Computed values

Q: What does r2SCAN+rVV10 give for cadmium gallium chloride (CdGaCl4) [#2]?
A: The atomic volume is 26.8 Å3/atom.

In experiments on CsNaS (P4/nmm), the volume is 30.43 Å³/atom (diffraction).
Q: What does r2SCAN give for cesium sodium sulfide (CsNaS) [#194]?
A: The atomic volume is 32.3 Å3/atom.

Q: What does LDA give for CdBeGe2P4 [#82]?
A: The atomic volume is 19.1 Å3/atom.

Q: What does r2SCAN+rVV10 give for barium molybdenum telluride (BaMo3Te3) [#176]?
A: The atomic volume is 25.9 Å3/atom.